composition	cell volume (measured)
AmClO (P4/nmm, 6 atoms per cell, diffraction)	108.5 Å³, or 18.08 Å³ per atom
C18H15BrF3NO (P1, 39 atoms per cell, 233 K, diffraction)	418.4 Å³, or 10.73 Å³ per atom
La2O3 (P-3m1, 5 atoms per cell, powder X-ray diffraction)	81.86 Å³, or 16.37 Å³ per atom
CdH10S2N4O8 (P-1, 25 atoms per cell, 120 K, diffraction)	227.6 Å³, or 9.10 Å³ per atom
FeGa3 (P42/mnm, 16 atoms per cell)	257.1 Å³, or 16.07 Å³ per atom
Ge2N2O (Cmc21, Z = 4, diffraction)	273.6 Å³, or 13.68 Å³ per atom
Cs3SrBiP4O14 (P212121, 92 atoms per cell, 293 K, diffraction)	1598 Å³, or 17.36 Å³ per atom
PtO (tetragonal, PtS type, P42/mmc, Z = 2)	49.62 Å³, or 12.40 Å³ per atom
InNi3 (P63/mmc, 8 atoms per cell)	104.2 Å³, or 13.03 Å³ per atom
Li3Al2 (R-3m, hexagonal axes, Z = 3, powder X-ray diffraction)	246.7 Å³, or 16.45 Å³ per atom
Co2ZrAl (L21 Heusler, Fm-3m, 16 atoms per cell, polycrystal, X-ray Debye-Scherrer)	225 Å³, or 14.06 Å³ per atom
YZn (Pm-3m, Z = 1, diffraction)	45.81 Å³, or 22.90 Å³ per atom
CoFe2O4 (spinel, Fd-3m, 56 atoms per cell, powder)	590.2 Å³, or 10.54 Å³ per atom
NiTe (NiAs type, P63/mmc, 4 atoms per cell)	72.66 Å³, or 18.16 Å³ per atom
Co3SnInS2 (R-3m, hexagonal axes, Z = 3, powder X-ray diffraction)	329.9 Å³, or 15.71 Å³ per atom
EuZn2P2 (P-3m1, Z = 1, 15 K, powder XRD)	100.6 Å³, or 20.11 Å³ per atom
DyFe4Cu3O12 (Im-3, 40 atoms per cell, 300 K, diffraction)	391.3 Å³, or 9.78 Å³ per atom
TmTl3 (Pm-3m, 4 atoms per cell, diffraction)	100.9 Å³, or 25.22 Å³ per atom
HgLu (CsCl type, Pm-3m, 2 atoms per cell, 298 K)	46.93 Å³, or 23.46 Å³ per atom
PuOI (PbFCl type, P4/nmm, 6 atoms per cell)	149.8 Å³, or 24.97 Å³ per atom
Li (fcc, Fm-3m, 4 atoms per cell, 77 K)	85.77 Å³, or 21.44 Å³ per atom
Na3P6N11 (P213, 80 atoms per cell, diffraction)	1034 Å³, or 12.92 Å³ per atom
Si (Fd-3m, 8 atoms per cell, 298 K, diffraction)	160.2 Å³, or 20.02 Å³ per atom
EuF2 (CaF2 type, Fm-3m, 12 atoms per cell)	199.2 Å³, or 16.60 Å³ per atom